With PBEsol, we obtain for Pb4SeS3 [Pm-3m] (remark: doubtful: the gap is so narrow that the bands may be crossed or inverted) a calculated VBM–CBM gap of 0.13 eV.

With r2SCAN, we obtain for ScWN3 [Pnma] a mass density of 8.28 g/cm^3 and a cohesive energy of the solid of 6.35 eV atom⁻¹.

Calculations on GaAlN2 [P4/mmm] (-2% uniaxial strain along [001]) with LDA yield a volume per atom of 8.7 Å3/atom.

With PBEsol, we obtain for the (110) surface of Mn2CdSi [P4/mmm] (7.7 Å film) a magnetization M of 1.24 Bohr magnetons per atom.

With PBEsol, we obtain for In4P3As [P-4m2] (remark: without LO-TO splitting) a highest-frequency Γ mode without LO–TO splitting of 321 cm⁻¹.

With r2SCAN+U, we obtain for the rubidium cobalt fluoride Rb<sub>2</sub>CoF<sub>6</sub> [Fm-3m, No. 225] a maximum atomic magnetic moment μ<sub>max</sub> of 0.91 μ_B, a volume magnetization μ<sub>0M</sub> of 0.08 T and an energy by which FM order is favored over the best competing order of 0.0 meV per magnetic atom.

Calculations on the tantalum niobium nitride TaNbN [P3m1, No. 156] with SevenNet-l3i5 (machine-learned potential) yield a c<sub>44</sub> of 89.05 GPa, an isotropic Poisson ratio (VRH) of 0.345, a longitudinal sound velocity v<sub>l</sub> (polycrystalline) of 5.647 km/s, a transverse elastic wave velocity in the polycrystal of 2.743 km/s and a Θ<sub>D</sub> (elastic) of 383.1 K.

With r2SCAN, we obtain for ordered Ga<sub>0.5</sub>Al<sub>0.5</sub>F<sub>3</sub> [Imma, No. 74] a mass density of 2.94 g/cm^3, an energy relative to competing phases of 20 meV per atom and a cohesive energy of the solid of 4.83 eV atom⁻¹.

With r2SCAN, we obtain for the lead beryllium oxide Pb<sub>3</sub>BeO<sub>4</sub> [P6<sub>3</sub>, No. 173] a volume per atom of 17.9 Å3/atom.

Calculations on the potassium silver chloride K<sub>2</sub>Ag<sub>2</sub>Cl [P4/mmm, No. 123] with vdW-DF3-opt2 yield a mass density of 3.99 g/cm^3, an energy relative to competing phases of 96 meV per atom and a Fermi-level density of states of 0.22 per eV per atom.

With PBEsol, we obtain for ordered In<sub>0.5</sub>Ga<sub>0.5</sub>P<sub>0.5</sub>As<sub>0.5</sub> [R3m, No. 160] a c<sub>33</sub> of 133.9 GPa, a c<sub>44</sub> of 32.09 GPa, an isotropic Poisson ratio (VRH) of 0.271, a Vickers hardness (empirical model) of 5.510 GPa, a longitudinal sound velocity v<sub>l</sub> (polycrystalline) of 4.808 km/s and a transverse elastic wave velocity in the polycrystal of 2.697 km/s.

Calculations on NaBP2O7 [P21/c] with r2SCAN+rVV10 yield a static dielectric constant ε<sub>0</sub> of 4.6.

Calculations on Cu<sub>2</sub>O (Na doping 10^16/cm³, S doping 10^18.5/cm³, growth temp. 600°C, anion share 0.2) with r2SCAN yield an acceptor depth of 0.145 eV and a log10 of the compensating charge density in cm⁻³ of 13.69.

With r2SCAN+rVV10, we obtain for NaAlTe2 [I-4m2] a magnetization M of 0.00 Bohr magnetons per atom.

Calculations on gamma-iron orthosilicate [Fd-3m, No. 227] with r2SCAN yield an E<sub>f</sub> of -2.02 eV atom⁻¹. In the lab, it shows a formation enthalpy of -1471 kJ/mol (γ, 298 K).

With LDA, we obtain for TiHfCP [P3m1, No. 156] a calculated VBM–CBM gap of 0.00 eV.

Calculations on rutile vanadium dioxide [P4<sub>2</sub>/mnm, No. 136] with r2SCAN yield a density of electronic states g(E) within roughly 0.2 eV on either side of the Fermi level of 0.432 states/eV per atom, a spin polarisation of the electronic states near the Fermi level of 100 % and a largest atomic spin magnetic moment of 0.879 μ_B.

Calculations on BaCu6As2 [P4/mmm] with r2SCAN+rVV10 yield a mass density of 7.42 g/cm^3, an energy relative to competing phases of 18 meV per atom, a cohesive energy of the solid of 4.02 eV atom⁻¹ and a Fermi-level density of states of 0.33 per eV per atom.

Calculations on the lithium zinc germanide LiZnGe [P6<sub>3</sub>mc, No. 186] with r2SCAN yield a lowest zone-centre optic mode frequency (negative when imaginary) of 63.05 cm⁻¹.

Calculations on the strontium gallium hafnium oxide SrGa<sub>2</sub>HfO<sub>6</sub> [Imm2, No. 44] with PBE (remark: doubtful) yield a m<sub>h</sub>* (harmonic average over directions) of 1.470 mₑ.

With PBE, we obtain for BAlAsSb [R3m, No. 160] a calculated VBM–CBM gap of 0.75 eV.

Calculations on BaTiO<sub>3</sub> (barium titanate) [Cmc2<sub>1</sub>, No. 36] with HSE06 yield a calculated E<sub>g</sub> (direct) of 3.54 eV. As measured, BaTiO3 (tetragonal, P4mm) has a smallest direct gap of 3.05 eV (single crystal, 298 K, from k^2 extrapolation, optical absorption edge).

Calculations on defect chalcopyrite cadmium aluminum selenide with LDA yield a G<sub>H</sub> of 21.99 GPa, a Hill Young's modulus E<sub>H</sub> of 55.99 GPa, a c<sub>11</sub> of 59.22 GPa, a c<sub>12</sub> of 27.19 GPa and a c<sub>13</sub> of 34.85 GPa.

Calculations on Eu<sub>2</sub>NI [R-3m, No. 166] with r2SCAN yield a mass density of 7.44 g/cm^3, a cohesive energy of the solid of 3.99 eV atom⁻¹ and a Fermi-level density of states of 0.53 per eV per atom.

With WC, we obtain for O3-NaRhO<sub>2</sub> ((0001) biaxial strain, ε = -4.5%) a volume per atom of 10.3 Å3/atom. Measurements on unstrained NaRhO2 (R-3m) find a volume of 10.75 Å³/atom (diffraction).

With PBE, we obtain for Be2MnF6 [I-42m] a magnetization M of 0.00 Bohr magnetons per atom.

With PET-OMAD-S (machine-learned potential), we obtain for HfSc3N4 [Pm-3m] a G<sub>H</sub> of 177.2 GPa, a Hill Young's modulus E<sub>H</sub> of 412.9 GPa, a highest zone-center phonon frequency of the computed cell of 544.1 cm⁻¹, an alloy formation enthalpy from the Fm-3m parent compounds HfN and ScN of -66.59 meV per atom, an isotropic Poisson ratio (VRH) of 0.165 and a longitudinal sound velocity v<sub>l</sub> (polycrystalline) of 8.005 km/s.

With r2SCAN, we obtain for ScInF6 [R-3, rhombohedral] a calculated E<sub>g</sub> (direct) of 6.90 eV.

Calculations on GaAs, doped with 10^17.9 cm⁻³ Mg, grown at 750 °C with anion share 0.5 with HSE (33% exact exchange) defect energies in mass action yield a log10 of the free hole concentration p in cm⁻³ of 17.84, a log10 of the compensating charge density in cm⁻³ of 12.28 and a thermodynamic supersaturation of -0.284 eV.

Calculations on the Pt-In compound Pt<sub>7</sub>In [Fm-3m, No. 225] with r2SCAN yield a mass density of 19.54 g/cm^3, an energy relative to competing phases of 1 meV per atom, a cohesive energy of the solid of 5.49 eV atom⁻¹ and a Fermi-level density of states of 1.21 per eV per atom.

Calculations on the sodium bismuth telluride Na<sub>3</sub>BiTe<sub>4</sub> [I-43m, No. 217] with r2SCAN+rVV10 yield a mass density of 5.14 g/cm^3, a cohesive energy of the solid of 2.57 eV atom⁻¹ and a Fermi-level density of states of 0.30 per eV per atom.

With PBEsol, we obtain for rock-salt lanthanum monosulfide (+3% (001) biaxial strain, out-of-plane dimension fixed) a basal-plane resistivity due to electron-phonon scattering at 300 K of 18.95 μΩ·cm, a phonon-limited electrical resistivity ρ<sub>c</sub> at 300 K of 15.42 μΩ·cm, an e-ph coupling constant of 0.400 and an average distance an electron travels between collisions at 300 K of 6.875 nm. Experiment gives unstrained LaS (NaCl type, Fm-3m) a resistivity of 30 μΩ cm. Experiment gives unstrained LaS (cubic, Fm-3m) a resistivity of 25 μΩ cm.